Calculated properties

EuRu₂As₂ in I4/mmm was studied in r²SCAN, where its magnetic moment per atom equals 1.38 μB/atom. Experimentally, EuRu2As2 (I4/mmm) has a saturation moment per atom of 1.352 μB (polycrystal, 2 K, SQUID magnetometry in 10 kOe).